DFT results

enargite Cu3AsS4, +1.6% equibiaxial strain in (001), other strain components zero by PBEsol0 -> computed smallest direct gap 1.591 eV; vs measured: unstrained Cu3AsS4 (Pmn21): smallest direct gap = 1.44 eV (optical and photocurrent spectra)
MgSnP (space group P4/nmm, No. 129) by MACE-MPA-0 (machine-learned potential) -> volume 22.9 Å³/atom
CsClF (space group I4/mmm, No. 139) by r²SCAN -> net magnetic moment 0.00 μB/atom
Co2B (space group P6_222, No. 180) by r²SCAN -> largest atomic moment 1.47 μB, magnetisation 1.23 T, size of the spin polarisation at Fermi level 72 %, lead of parallel spins over the best other order 65 meV per magnetic atom; vs measured: Co2B (I4/mcm): saturation moment per atom = 0.507 μB (printed per 3d atom); Co2B (tetragonal CuAl2-type, I4/mcm): ordered moment = 0.8 μB (for Co)
Gd2SnI2 (space group P-3m1) by r²SCAN+rVV10 -> exfoliation energy 12.6 meV/Å², exfoliation energy without the dispersion term 1.9 meV/Å²
MnVF6 (space group Imma) by r²SCAN+U -> formation energy -2.98 eV/atom
Tl9Te7 (space group I4/m, No. 87), element: Te by r²SCAN, with a core hole -> mean Te 3d5/2 binding energy with a core hole 572.12 eV, range of the Te 3d5/2 binding energies over the sites 1.42 eV
Pd2SnSb (space group P-6m2) by GGA-PBEsol -> net magnetic moment 0.00 μB/atom
MnNiCl2I2 (space group Cm), sheet, 2 layers by rev-vdW-DF2 -> cleavage energy 0.25 J/m2
PaO2I (space group P-3m1, No. 164) by r²SCAN+rVV10 -> density 8.04 g/cm³, energy above competing phases 84 meV/atom, cohesive energy 6.53 eV/atom
ZrB2O4F2 (space group Fmm2) by HSE -> formation energy -3.01 eV/atom
NbSiC2 (space group P-4m2, No. 115) by MACE-MPA-0 (machine-learned potential) -> lowest optical phonon at the zone centre (negative if imaginary) 167.7 cm⁻¹
V2H (space group P4_2/nmc, No. 137) by r²SCAN -> density 5.86 g/cm³, energy above competing phases 43 meV/atom, cohesive energy 4.04 eV/atom, states at Fermi level 0.71 per eV per atom
LaOI (space group P4/nmm, No. 129) by rev-vdW-DF2 -> volume 26.2 Å³/atom; vs measured: volume = 26.12 Å³/atom (diffraction)
BiSeBr (space group Pnma, No. 62) by HSE -> computed band gap 1.95 eV; vs measured: optical gap = 1.5 eV (light polarised E parallel to c)
PAsO4 (space group Pnma, No. 62), nanosheet, 1L nanosheet by r²SCAN+D3(BJ) -> cleavage energy 0.92 J/m2